Calculated properties

We ran r2SCAN on amorphous Hf71Zr20Y9 oxide (remark: a learned potential made the glass) and found that its static relative permittivity εr is 19.3.
We ran PBEsol on HfAg2 in P4/nmm (remark: doubtful) and found that its D(E) averaged from about 0.2 eV below to about 0.2 eV above EF is 0.269 states/eV per atom.
When Na4Pd3PaO8 in #12 is calculated with r2SCAN, the nearest-neighbour bond length d(Pd–O) is 1.98 angstrom, the nearest-neighbour bond length d(Pa–O) is 2.13 angstrom and the nearest-neighbour bond length d(Na–O) is 2.33 angstrom.
When La2ScSi2 in #71 is calculated with r2SCAN+SOC, the E_form is -0.72 eV per atom.
We ran r2SCAN+U+rVV10 on K2CoI3Br in #11 and found that its hull distance is 16 meV/atom, its density is 3.71 g/cm3 and its spin-orbit-corrected formation energy per atom is -1.156 eV per atom.
When Mg6Se5S in #12 is calculated with r2SCAN, the B0 is 68 GPa.
When Cd3PbSnSe2Te3 in #5 is calculated with HSE06 (remark: doubtful: it includes the strain energy of another functional's geometry), the E_form is -0.43 eV per atom.
We ran vdW-DF3-opt1 on HfNbRu2N4 in #156 and found that its theoretical energy gap is 0.00 eV.
We ran PET-MAD-S 1.6 (machine-learned potential) on ordered CaZn0.5Cd0.5Si in #12 and found that its E_form is -0.46 eV per atom.
We ran r2SCAN+rVV10 on C20H18I4N4O2 in #2 and found that its C 2p electron count per atom (filled states) is 2.6, its band center ε_2p − E_VBM of occupied C states is -5.56 eV, its H 1s electron count per atom (filled states) is 0.7, its band center ε_1s − E_VBM of occupied H states is -5.94 eV, its O 2p electron count per atom (filled states) is 4.7 and its band center ε_2p − E_VBM of occupied O states is -4.06 eV.
When NiTa2O6 in #136 is calculated with AM05, the mean atomic volume is 11.2 A^3/atom. In the lab, it shows a volume of 11.33 Å³/atom (diffraction).
We ran r2SCAN on Cu4HfSe4 in #121 and found that its ε(0) is 9.2.